DFT results

[r2SCAN+rVV10] K₃DyAs₂S₈ in C2/c, #15: volume = 26.6 Å³ per atom
[r2SCAN] AgAuAl2 in Pm, 3 + 3 superlattice: volume = 16.9 Å³ per atom
[r2SCAN] Y3Ga8Al3 in Immm: volume = 18.7 Å³ per atom
[r2SCAN] Ru₃Te₈ in R-3, #148: volume = 25.0 Å³ per atom
[r2SCAN+U] Tl2NpI2Br4 in C2/m: volume = 39.0 Å³ per atom
[r2SCAN] ScMgAg in Pnma, #62: volume = 20.7 Å³ per atom
[r2SCAN] Ag₂VPO₆ in C2/m, #12, P = 2 GPa: volume = 11.9 Å³ per atom [measured: Ag2VPO6 (C2/m) at ambient pressure: volume = 12.33 Å³/atom (diffraction)]
[PET-OMat-S (machine-learned potential)] wulfenite (PbMoO4) in I41/a: volume = 15.5 Å³ per atom [measured: volume = 14.90 Å³/atom (diffraction)]
[HSE06] ErIrSi₃ in I4mm, #107: volume = 17.1 Å³ per atom
[r2SCAN] Sr₃Ga₂TaO₉ in P-3m1, #164: volume = 12.2 Å³ per atom
[r2SCAN] ErIrGe in Pnma, #62: volume = 18.2 Å³ per atom
[r2SCAN+rVV10] ordered Ga₀.₅Al₀.₅As in P3m1, #156: volume = 22.6 Å³ per atom
[r2SCAN] Ti2Ir2BiSb in Pm: volume = 19.9 Å³ per atom
[r2SCAN] BaAuZn₂Ga in Imm2, #44: volume = 22.4 Å³ per atom
[r2SCAN+U] Sr(VO)₂(PO₄)₂·4H₂O in Cc, #9: volume = 9.5 Å³ per atom [measured: volume = 9.52 Å³/atom (diffraction)]
[r2SCAN] TlCuZrS₃ in Cmcm, #63: volume = 21.7 Å³ per atom
[PBEsol] AlVO4 in F-43m, +2% biaxial strain in the (001) plane: volume = 21.4 Å³ per atom
[rVV10] ordered In₀.₅Ga₀.₅Te₀.₂₅Se₀.₅S₀.₂₅ in Cm, #8: volume = 28.9 Å³ per atom
[r2SCAN] ordered Mg₀.₂Cd₀.₄Hg₀.₄Te in I-4m2, #119, uniaxially strained by +2% along [001]: volume = 35.2 Å³ per atom
[PET-OMat-S (machine-learned potential)] CsK₃AuCl₃ in Pm-3m, #221, +3% equibiaxial strain in (111): volume = 39.1 Å³ per atom
[r2SCAN] Fe2P-type dinickel phosphide: volume = 10.9 Å³ per atom [measured: volume = 11.17 Å³/atom (diffraction)]
[r2SCAN] Y3Zr3CuTe2 in P-62m: volume = 24.5 Å³ per atom
[r2SCAN+U+rVV10] Cr₂MoO₈ in Cm, #8: volume = 13.2 Å³ per atom
[MS-B86bl] BeZn₃Se₄ in P-43m, #215, uniaxially strained by +3% along [001]: volume = 21.9 Å³ per atom
[PBEsol] Ba2Ag2Zn4GaPb in C2: volume = 23.1 Å³ per atom
[r2SCAN] sphalerite (zinc(II) sulfide): volume = 19.6 Å³ per atom [measured: volume = 19.78 Å³/atom (diffraction)]
[r2SCAN+rVV10] Cs₂MgSiTe₄ in P2/c, #13: volume = 40.8 Å³ per atom
[r2SCAN+rVV10] CsCdInCl₆ in P312, #149: volume = 33.0 Å³ per atom
[r2SCAN] La12Co6Pt in Im-3: volume = 26.6 Å³ per atom
[r2SCAN] AlNb₃O₆ in R-3c, #167: volume = 10.9 Å³ per atom
[r2SCAN+rVV10] tetragonal silver indium diselenide, spin-unpolarized: volume = 27.6 Å³ per atom [measured: AgInSe2 (I-42d): volume = 27.00 Å³/atom (diffraction)]
[r2SCAN+rVV10] Cs₂TiSe₂S in P-1, #2: volume = 37.1 Å³ per atom